We ran r²SCAN+rVV10 on cubic GaSb(100) deposited on cubic Si(100) and found that its shortest nearest-neighbor distance across the interface is 2.44 Å.
When BaLaSmCuO5 in Cmmm (temperature: 300) is calculated with HSE, the HSE06-BTE ratio of four-phonon to total scattering for heat-conducting modes at room temperature is 12.9 % and the thermal-conductivity-weighted median phonon mean free path at room temperature from HSE06 BTE calculations is 10.4 nm.
We ran GGA-PBEsol on Li2AgBiBr6 in R3 and found that its mean atomic volume is 26.5 Å3/atom.
We ran GGA-PBEsol on TiRh4Zn2Ge in P4/mmm, no. 123 and found that its frequency of the lowest Γ-point optical mode (negative values denote imaginary frequencies) is 123.0 cm-1, its phonon resistivity ρ_ph perpendicular to c at room temperature is 14.04 μΩ cm, its c-axis electron-phonon resistivity at room temperature is 10.33 μΩ cm, its electron-phonon coupling constant λ is 0.152 and its electron mean free path at room temperature is 18.00 nm.
As measured, BeSiN2 (Pna21) has a volume of 8.36 Å³/atom (diffraction). We ran r²SCAN+D3 on orthorhombic BeSiN2 in Pna21 and found that its mean atomic volume is 8.2 Å3/atom.
We ran r²SCAN+rVV10 on anti-K2NiF4-type Sr4P2O (remark: has imaginary modes) and found that its frequency of the most unstable phonon mode is -22 cm-1, its phonon cut-off frequency ν_max is 480 cm-1 and its highest zone-centre LO frequency is 428 cm-1.
We ran HSE on a silicon monovacancy (V_Si) in paracelsian-type SrGa2Si2O8 (Wyckoff position 4e at (0.45, 0.7, 0.06)) (remark: further charges may be stable) and found that its double donor level (2+/1+) below E_c is 5.26 eV, its donor level (1+/0) above E_v is 1.85 eV, its donor level (1+/0) below E_c is 4.12 eV, its transition level (0/2-) above E_v is 3.21 eV and its transition level (0/2-) below E_c is 2.75 eV.
When KGdGeS4 in P21, no. 4 is calculated with r²SCAN+rVV10 shifted to the HSE06 gap, the refractive index in the long-wavelength limit is 2.21, the electronic contribution to the dielectric constant is 4.90, the RI at 589 nm is 2.31, the long-wavelength refractive-index anisotropy is 0.102, the birefringence Δn at 589 nm is 0.125 and the Abbe value is 18.
We ran r²SCAN on SrIr2GeAs in I4mm and found that its imaginary part of the dielectric constant due to interband transitions at 3 eV is 12 and its imaginary part of the dielectric constant due to interband transitions at 5 eV is 7.5.
When the 193Ir Mössbauer spectrum of LaNiIrO6 in P312, no. 149 is calculated with r²SCAN, the Ir IS vs. Ir metal is 0.87 mm/s.
We ran optB88-vdW on a nitrogen-for-oxygen substitution (N_O) in sodium peroxide in P63/mmc, no. 194 (1 out of 16) and found that its total spin moment m_s of the cell is 1.001 μB and its maximum local spin moment is 0.461 μB.
When Sb2OSeS in C2/m, no. 12 is calculated with HSE06 + SOC, the intrinsic Seebeck coefficient at 900 K with DOS scattering is -845 μV/K.
We ran r²SCAN on LaScZn2Ga2 in P-3m1, no. 164 and found that its plasma energy is 3.63 eV, its √⟨v_F²⟩ is 4.21 ×10⁵ m/s, its electrical resistivity times electron MFP is 17.9 ×10⁻¹⁶ Ω m², its minimum plasma frequency is 2.09 eV, its maximum plasma frequency is 4.19 eV and its electrical resistivity times electron mean free path (ρ·λ) for transport along the best axis is 14.1 ×10⁻¹⁶ Ω m².
We ran r²SCAN+rVV10 on Tl2InUS4 in P2/m, no. 10 and found that its U 6d electron count per atom (filled states) is 2.1, its U 5f electron count per atom (filled states) is 3.1, its mean energy of the filled uranium 5f states measured from the Fermi level is -0.68 eV, its S 3p electron count per atom (filled states) is 4.5 and its mean energy of the filled sulfur 3p states measured from the Fermi level is -3.74 eV.
When Ir4P4Te3S in R3 (-3% biaxial strain in the (0001) plane) is calculated with HISS, the frequency of the lowest Γ-point optical mode (negative values denote imaginary frequencies) is 126.1 cm-1.
When ScMoV4 in F-43m, no. 216 (at the lattice parameters of ScMoCr4) is calculated with OFR2, the electronic DOS in a window of about ±0.2 eV centered on the Fermi energy is 1.656 states/eV per atom.
When ZrReSi in P-62m, no. 189 is calculated with MACE-MPA-0 (machine-learned potential), the E_f is -0.76 eV/atom.
We ran r²SCAN+rVV10 on CsAg3HfS4 in P-43m, no. 215 and found that its shortest Hf–S distance is 2.37 Å, its shortest Ag–S distance is 2.66 Å and its shortest Cs–S distance is 3.16 Å.
We ran r²SCAN on a random alloy of Mn3.75V1.25SiB2 in I4/mcm, no. 140 and found that its mean atomic volume is 10.4 Å3/atom.
We ran r²SCAN+rVV10 on TlPu2Br6 in P-31m, no. 162 and found that its energy above the convex hull is 48 meV per atom, its E_coh is 3.76 eV/atom, its mass density is 5.75 g/cm³ and its formation energy with SOC is -1.616 eV/atom.
When Li2PbGeS4 in I-42m, no. 121 (single point on the r2SCAN geometry) is calculated with G₀W₀@PBE, the calculated minimum direct band gap is 3.36 eV.
We ran r²SCAN on Gd2Mn3Cu9P7 in P-6, no. 174 and found that its principal component of the electric field gradient at the manganese site is -1.22 ×10²¹ V/m², its asymmetry parameter of the electric field gradient at Mn is 0.64, its size of the Mn NMR quadrupolar coupling C_Q is 9.73 MHz and its frequency of the uppermost Mn NQR line is 2.73 MHz.
Measurements on Ga2Se3 (Cc) find a band gap of 1.98 eV (β, 300 K, electrical). We ran TASK on β-gallium(III) selenide in Cc, no. 9 and found that its calculated direct band gap is 2.364 eV.
We ran r²SCAN shifted to the HSE06 gap on CmCd3P3 in P63/mmc, no. 194 and found that its ordinary refractive index at 589 nm is 4.41 and its index of refraction for c-polarized light (589 nm) is 4.25.